SrAgF6 (space group P-1) by HSE06 => computed min. direct gap 2.17 eV
Cs3F8W (space group I-42m) by r2SCAN+U => computed min. direct gap 3.66 eV, computed band gap in the presence of spin-orbit coupling 3.43 eV
Na3TeO3F3 (space group R3) by r²SCAN => computed min. direct gap 3.42 eV, computed band gap in the presence of spin-orbit coupling 3.36 eV
AcBi2Rb3Se6 (space group C2/m) by HSE06 => computed min. direct gap 2.73 eV, computed band gap in the presence of spin-orbit coupling 2.08 eV, computed lowest direct bandgap including spin-orbit interaction 2.10 eV
GdPS2Se2 (space group P-1) by HSE06 => computed min. direct gap 2.20 eV
C14H10O10 (space group P-1) by HSE06 => computed min. direct gap 2.80 eV, computed band gap in the presence of spin-orbit coupling 2.75 eV
K4MnMo4O15 (space group P-3) by r2SCAN+U => computed min. direct gap 3.12 eV
Al2O5Ti (space group Cmc21) by HSE06 => computed min. direct gap 5.11 eV, computed band gap in the presence of spin-orbit coupling 5.03 eV
CsAgTiO3 (space group C2/c) by r²SCAN => computed min. direct gap 2.23 eV
Ac5GdO8 (space group P3m1) by HSE06 => computed min. direct gap 0.83 eV
Cs2F6LaRb (space group P21/c) by HSE06 => computed min. direct gap 8.15 eV, computed band gap in the presence of spin-orbit coupling 8.06 eV
FNbO3Rb2 (space group I4mm) by HSE06 => computed min. direct gap 3.88 eV, computed band gap in the presence of spin-orbit coupling 2.98 eV
Al2Li2SeTe3 (space group C2) by HSE06 => computed min. direct gap 3.13 eV, computed band gap in the presence of spin-orbit coupling 2.93 eV, computed lowest direct bandgap including spin-orbit interaction 2.93 eV
CuSe2Y (space group P1) by r²SCAN => computed min. direct gap 1.25 eV
MgN3ScZr (space group P3m1) by HSE06 => computed min. direct gap 2.86 eV, computed band gap in the presence of spin-orbit coupling 1.86 eV
beta-Br8Nb3 by r2SCAN+rVV10 => computed min. direct gap 0.63 eV; vs observed: optical gap = 0.37 eV (layer-dimerized low-temperature phase, single crystal, FTIR transmission spectroscopy)
CoGa2IrO8 (space group Cmmm) by HSE06 => computed min. direct gap 1.08 eV
C18H10F2N2O (space group P-1) by r2SCAN+rVV10 => computed min. direct gap 3.11 eV
C6H22Cl4N2Sn (space group P-1) by HSE06 => computed min. direct gap 5.69 eV, computed band gap in the presence of spin-orbit coupling 5.69 eV, computed lowest direct bandgap including spin-orbit interaction 5.69 eV
AlGaS4Zn (space group I-4) by HSE06 => computed min. direct gap 4.08 eV, computed band gap in the presence of spin-orbit coupling 4.06 eV
La2YScSe6 (space group P21/c) by r2SCAN+rVV10 => computed min. direct gap 1.87 eV
skutterudite Ir2Se3Sn3 by HSE06 => computed min. direct gap 1.10 eV
Br6Cs2Ru (space group I4/mmm) by HSE06 => computed min. direct gap 1.71 eV
RaGaSnH (space group P3m1) by r2SCAN+rVV10 => computed min. direct gap 0.43 eV, computed band gap in the presence of spin-orbit coupling 0.30 eV